{"compound": "C6H4N2O5", "space_group": "P2_12_12_1", "method": "r²SCAN+rVV10", "mean C Bader volume [Å^3]": 8.6, "mean H Bader volume [Å^3]": 4.4, "mean O Bader volume [Å^3]": 16.0, "mean N Bader volume [Å^3]": 7.6}
{"compound": "MgRh2Ge", "space_group": "Fm-3m", "method": "r²SCAN", "Im ε_inter at ħω = 3 eV": 13, "Im ε_inter at ħω = 5 eV": 7.6}
{"compound": "1L-InSe contacted by Al(110)", "method": "r²SCAN+rVV10 with HSE06 band edges", "remark": "this method failed a lab check: a barrier's change between two contacts, against spectra", "n-type barrier height [eV]": 0.141, "p-type barrier height [eV]": 2.27}
{"compound": "Nb3Al2C", "space_group": "P4132", "method": "r²SCAN", "cell volume per atom [A^3/atom]": 14.9}
{"compound": "NiScO2", "space_group": "R-3m", "method": "r²SCAN+U", "shear elastic modulus [GPa]": 47, "modulus of elasticity [GPa]": 127}
{"compound": "RbLiMoO4 (rubidium lithium molybdate)", "space_group": "Cc", "system": "(11-3) slab", "method": "r²SCAN", "E_surf [J/m²]": 0.36}
{"compound": "PbFCl-type neodymium oxychloride", "system": "O_i center", "method": "r²SCAN with HSE06 band edges", "zero-phonon line for hole capture in charge state -1 [eV]": 3.17, "dFC (hole capture, initial charge state -1) [eV]": 1.92, "mean phonon energy Eph for capture of a hole by the -1 charge state [meV]": 30, "lower bound to the Huang-Rhys S factor for hole capture at a centre in charge state -1": 63.4, "classical hole capture barrier (q = -1) [eV]": 0.20, "Eem (radiative h⁺ capture, initial charge -1) [eV]": 1.24}
{"compound": "RbBaGaTe3", "space_group": "Cmcm", "method": "r²SCAN+rVV10", "distance to the convex hull [meV per atom]": 74, "crystal binding energy relative to isolated atoms [eV/atom]": 3.46, "volumetric mass density [g/cm3]": 4.68, "spin-orbit-corrected formation energy per atom [eV/atom]": -1.192}
{"compound": "LiScS2", "space_group": "I4_1/amd", "method": "GGA-PBEsol", "lowest zone-center optical phonon frequency (negative if imaginary) [cm⁻¹]": 126.7, "Tr(κL)/3 at room temperature [W/m-K]": 6.069, "κL perpendicular to c at room temperature [W/m-K]": 7.046, "c-axis lattice thermal conductivity at room temperature [W/m-K]": 4.117, "mean phonon thermal conductivity κph at room temperature, excluding phonon-isotope scattering [W/m-K]": 6.087}
{"compound": "Al3BC3", "space_group": "P6_3cm", "system": "V_C center, site 6c at 0.33 0 0.02", "method": "r²SCAN with HSE06 band edges", "remark": "further charges may be stable", "unpaired electron number in the q = +2 state": 0.00, "unpaired electron number in the q = +1 state": 1, "unpaired electron number in the q = 0 state": 0.00, "unpaired electron number in the q = -1 state": 1}
{"compound": "ZnO2 (zinc peroxide)", "space_group": "Pa-3", "system": "+3% biaxial strain in the (001) plane", "method": "GGA-PBEsol", "elastic strain energy [meV per atom]": 11.99, "average in-plane normal stress (+ tensile, − compressive) [GPa]": 6.181}
{"compound": "ordered Ga0.5Al0.5As0.125P0.125Sb0.75", "space_group": "Cm", "method": "r²SCAN", "cell volume per atom [A^3/atom]": 27.4}
{"compound": "C5H8N4O6", "space_group": "P-1", "method": "r²SCAN+rVV10", "hole mass mh at 18 degrees from [101] [m0]": 3.3, "hole mass mh at 18 degrees from [1−1−1] [m0]": 7.6, "hole mass 17° off the (010) normal [m0]": 16}
{"compound": "HfSb", "space_group": "R3m", "method": "BEEF-vdW", "remark": "doubtful: it includes the strain energy of another functional's geometry", "relative energy vs. the P63/mmc polymorph [meV per atom]": 47.34}
{"compound": "Al3VO7", "space_group": "R3m", "method": "GGA-PBEsol", "harmonic average of the effective mass of holes over crystal directions [m0]": 2.008}
{"compound": "ordered Sr0.5Ca0.5GaSn", "space_group": "P6_3/mmc", "method": "r²SCAN", "PDOS(EF) of strontium 4d orbitals per eV per atom of Sr": 0.14, "PDOS(EF) of calcium 3d orbitals per eV per atom of Ca": 0.063, "PDOS(EF) of gallium 4s orbitals per eV per atom of Ga": 0.039, "PDOS(EF) of gallium 4p orbitals per eV per atom of Ga": 0.039, "PDOS(EF) of tin 5s orbitals per eV per atom of Sn": 0.012, "PDOS(EF) of tin 5p orbitals per eV per atom of Sn": 0.057}
{"compound": "MgCu2SnSe3Te", "space_group": "Cm", "method": "HSEsol+SOC", "cell volume per atom [A^3/atom]": 24.8}
{"compound": "Pd5In2Al", "space_group": "Pbam", "method": "r²SCAN", "intensity reflection coefficient at 450 nm [%]": 50, "intensity reflection coefficient at 550 nm [%]": 56, "intensity reflection coefficient at 633 nm [%]": 64, "intensity reflection coefficient at 650 nm [%]": 65}
{"compound": "Y3Cu2", "space_group": "P4/mbm", "method": "r²SCAN", "elastic tensor component C11 [GPa]": 89.9, "elastic tensor component C12 [GPa]": 57.7, "elastic tensor component C13 [GPa]": 43.6, "elastic tensor component C33 [GPa]": 99.6, "elastic tensor component C44 [GPa]": 32.9, "elastic tensor component C66 [GPa]": 23.7}
{"compound": "BaPdAs", "space_group": "P6_3/mmc", "method": "r²SCAN+rVV10", "average Bader charge of Ba [e]": 1.31, "average Bader charge of Pd [e]": -0.51, "average Bader charge of As [e]": -0.80}
{"compound": "ZnNiGeO4", "space_group": "P4_122", "method": "r²SCAN+U", "electron effective mass m* [m0]": 0.31}
{"compound": "KSn4(PO4)3", "space_group": "R3c", "lab value": "volume = 16.74 Å³/atom (293 K, diffraction)", "method": "r²SCAN", "cell volume per atom [A^3/atom]": 17.1}
{"compound": "Cd4HgZnSe6", "space_group": "P3m1", "method": "PET-OMAD-S (machine-learned potential)", "elastic tensor component C44 [GPa]": 13.59, "ν_VRH": 0.367, "longitudinal sound velocity vl (polycrystalline) [km s⁻¹]": 3.466, "polycrystalline transverse sound velocity [km s⁻¹]": 1.587, "Debye temperature from elastic wave velocities [K]": 176.9}
{"compound": "CoSn2 (cobalt distannide)", "space_group": "Fm-3m", "method": "r²SCAN", "unit cell dimension a [Å]": 6.141, "volumetric mass density [g/cm3]": 8.502, "mean NN distance [Å]": 2.659, "shortest Sn nearest-neighbour distance [Å]": 2.659, "maximum first-shell Sn–neighbour separation r_max [Å]": 2.659}